Computed values

Ga6InAs5Sb2 [Imm2, orthorhombic] by PET-MAD-S 1.6 (machine-learned potential) => volume 25.3 Å³ per atom
crystalline Ta3TiN4 on an a-Al2O3 substrate, interfacial oxygen 7 nm⁻² by r²SCAN (remark: a learned potential made the glass; this method failed its lab check) => effective work function 5.275 eV
Ba4OSe3 [Pmm2] by r2SCAN+rVV10 => gap slope with pressure -61.1 meV/GPa, calculated gap slope with log volume 2.49 eV, calculated least direct gap slope with log volume 2.49 eV, hydrostatic bulk modulus 40.7 GPa
Ge5Te4Se [I4/mmm, tetragonal] by r2SCAN+rVV10 => shear modulus 45.1 GPa, Young's modulus 106 GPa, Poisson ratio 0.17, density 6.24 g/cm³, hydrostatic bulk modulus 53.8 GPa, universal anisotropy index 1.7 [measured: Ge5Te4Se (alloy, R3m): bulk modulus 45 GPa (synchrotron powder XRD in a diamond anvil cell)]
SnSb12O20 [I23, cubic] by HSE06 with spin-orbit coupling where it matters, at 300 K => density-of-states mass of the electrons in HSE06 0.62 mₑ
La2PtCuZn4 [Amm2] by r²SCAN => mean Bader basin volume (La) 22.1 Å³, mean Bader basin volume (Pt) 24.3 Å³, mean Bader basin volume (Cu) 17.3 Å³, mean Bader basin volume (Zn) 17.6 Å³
V2TiC3 [C2/m, monoclinic] by r²SCAN => absorption of a small sphere in water (400 to 700 nm) 11 μm²/μm³, absorption of a small sphere in water (700 to 1350 nm) 7.5 μm²/μm³
Ba4O3 [P-43m, cubic], H in an interstitial position by r2SCAN+rVV10 with HSE06 band edges => unpaired electrons (charge +1) 0.00, unpaired electrons (charge 0) 1, unpaired electrons (charge -1) 0.00
Al3RhPt2 [P4/mmm, tetragonal] by HSE06 => density of states within about 0.2 eV of the Fermi level 0.260 states/eV per atom
ZnMg5 [Amm2, orthorhombic] by r²SCAN => colour CIELAB (L*) 96, colour CIELAB (a*) 0.00, colour CIELAB (b*) 0.00, colour CIELAB (C*) 0.00
Ca2RhAu [P4/mmm] by r²SCAN => shear modulus 29.5 GPa, Young's modulus 76.6 GPa, Poisson ratio 0.30, density 7.33 g/cm³, hydrostatic bulk modulus 64.0 GPa, universal anisotropy index 0.07
CsK2Br3 [Immm] by HSE06+BSE => binding energy of the lowest direct exciton 0.859 eV, energy of the lowest bright exciton 4.583 eV, refractive index at 589 nm with excitons 1.784
NdRbO2 [R-3m, rhombohedral] by r²SCAN => mean phonon frequency (Rb) 90 cm-1, mean phonon frequency (Nd) 138 cm-1, mean phonon frequency (O) 326 cm-1
Zn5NiY6 [Cmmm, orthorhombic] by r²SCAN => field gradient Vzz (Ni) -0.88 ×10²¹ V/m², field gradient's asymmetry (Ni) 0.40, quadrupole coupling size (Ni) 3.46 MHz, highest NQR line (Ni) 1.78 MHz
BaZr5N7 [Cmcm] by r²SCAN => permittivity at 633 nm (ε1) 6.5, permittivity at 633 nm (ε2) 1.1
amorphous In11Ge33Te56 (at.%) by r2SCAN+rVV10 (remark: a learned potential made the glass) => density 5.61 g/cm³